Calculated properties

KPbClF2 (Cmcm)
functional: r2SCAN+rVV10
ΔEf: -2.5 eV atom⁻¹

strontium zinc antimonide (SrZn2Sb2) (P-3m1), +4.5% biaxial strain in the (0001) plane, other dimensions held
functional: PBEsol
strain energy per atom: 36.60 meV/atom
average of the two in-plane principal stresses (tension taken as positive): 4.375 GPa

Ga3P2As (I-4m2), on the lattice of In3P2As
functional: GFN1-xTB (tight binding)
stiffness matrix element C44: 28.29 GPa
Hill-averaged Poisson ratio: 0.144
longitudinal sound velocity vl (polycrystalline): 4.207 km/s
shear sound speed (polycrystalline): 2.714 km/s
Debye temperature (elastic): 295.4 K

HgCd2PoSe2 (Imm2)
functional: r2SCAN
ρ: 6.86 g/cm3
formation energy ΔEcp relative to the most competing phases: 56 meV/atom
cohesive energy Ec: 2.11 eV atom⁻¹
density of states at the Fermi energy: 0.01 per eV per atom

AlB2-type TaB2 (P6/mmm), at 4 GPa
functional: r2SCAN
ρ(300 K): 10 μΩ·cm
expt.: TaB2 (P6/mmm) at ambient pressure: resistivity 14 μΩ cm

antifluorite Na2Se (Fm-3m), at 0.5 GPa
functional: PBEsol
Hill shear modulus: 15.48 GPa
aggregate Young's modulus Y (VRH): 39.17 GPa
stiffness matrix element C11: 48.63 GPa
stiffness matrix element C12: 17.38 GPa
stiffness matrix element C44: 15.39 GPa

lithium copper indium sulfide (LiCuIn2S4) (I-4)
functional: PET-OMAD
isochore slope dP/dT at room temperature computed with a machine-learned force field: 1.17 MPa/K

scandium titanium iridium phosphide (ScTiIr5P2) (P4/mmm), wavelength: 450, thickness: 10
functional: PBEsol, from the optical spectrum
free-carrier plasma frequency ωp: 3.52 eV

O3-NaRhO2 (R-3m)
functional: r2SCAN
volume per atom: 11 A^3/atom
expt.: volume 10.75 Å³/atom (diffraction)

thallium calcium hafnium sulfide (Tl2CaHfS4) (C2/c)
functional: r2SCAN+rVV10
ΔEf: -1.5 eV atom⁻¹

copper iron gold oxide (CuFe4Au3O12) (Im-3)
functional: r2SCAN
maximum local magnetic moment: 3.62 Bohr magnetons
net magnetization: 0.03 T
absolute value of the spin polarization at EF: 60 %
ferromagnetic stabilization energy relative to the lowest competing magnetic order: -43 meV per magnetic atom

zirconium palladium antimonide (Zr2PdSb3) (P-4m2)
functional: r2SCAN
ρ: 8.04 g/cm3
formation energy ΔEcp relative to the most competing phases: 87 meV/atom
cohesive energy Ec: 4.52 eV atom⁻¹
density of states at the Fermi energy: 0.45 per eV per atom